Calculated properties

P-type transport in monoclinic GaCaSrGeN (P21/m) was studied in r2SCAN + SOC (remark: The undoped crystal's own electrons and holes change the coefficient by 10 μV/K or more up to 10¹⁸ per cm³ at 300 K, up to 10¹⁹ at 600 K and up to 10²⁰ at 900 K, and the second set's often at heavier doping and lower temperature too. Those values hang on the gap, and on giving electrons and holes the same relaxation time. r2SCAN usually makes a gap too narrow. HSE06 gives these bands a gap of 0.49 eV), where its maximum power factor per unit relaxation time (PF/τ) at room temperature equals 7.1 ×10¹⁰ W/(m K² s), its maximum power factor per unit relaxation time (PF/τ) at 600 K equals 22 ×10¹⁰ W/(m K² s) and its maximum power factor per unit relaxation time (PF/τ) at 900 K equals 37 ×10¹⁰ W/(m K² s).

Within r2SCAN, Ra2LaMoO6 (Fm-3m) is found to have a frequency of the lowest Γ-point optical mode (negative values denote imaginary frequencies) of 35.32 cm-1.

Within r2SCAN, hexagonal Mn3ZrB2 (P6/mmm) is found to have a magnetization M of 0.96 μ_B/atom.

The vacancy–vacancy complex (V_Si–V_Si) in 4H-silicon carbide was studied in HSE06 (remark: v_Si–v_Si(0) can rearrange into a lower defect; shallow levels aren't counted), where its highest stable charge state equals 0 e.

Within r2SCAN+rVV10, monoclinic Sr4GeI4 (C2/m) is found to have an energy offset between the first and second valence bands of 0.60 eV.

Within r2SCAN, monoclinic ZnNiLa4 (P21/m) is found to have a distance between the nearest lanthanum and nickel atoms of 2.82 Å and a distance between the nearest lanthanum and zinc atoms of 3.07 Å.

Within r2SCAN+U, trigonal UCrBiO6 (P-31c) is found to have a principal EFG component V_zz at the Bi site of -4.99 ×10²¹ V/m², a quadrupole asymmetry parameter for bismuth of 0.00, an unsigned quadrupole coupling constant (QCC) of Bi of 50.9 MHz, a highest NQR transition frequency for Bi of 8.48 MHz, a principal EFG component V_zz at the Cr site of -0.58 ×10²¹ V/m² and a quadrupole asymmetry parameter for chromium of 0.00.

InSb2Se4Br (C2/m) was studied in r2SCAN0, where its cell volume per atom equals 28.6 Å³ per atom. Measurements on it find a volume of 27.35 Å³/atom (293 K, diffraction).

Rb4TlBr5 (I4/m) was studied in r2SCAN+rVV10, where its bulk modulus K equals 17 GPa.

Within HSE06 with spin-orbit coupling where it matters, at 300 K, TeO3 (R-3c) is found to have an electron density-of-states effective mass (HSE06) of 0.50 m₀.

Within r2SCAN, from the optical spectrum, Y2ZrIr (Pnma) (wavelength: 633, thickness: 10) is found to have a free-carrier plasma frequency ω_p of 2.20 eV.

tetragonal Hg2Ag2BaO4 (P4/nbm) was studied in r2SCAN + SOC, where its 900 K thermoelectric power (TEP) without doping equals -563 μV K⁻¹.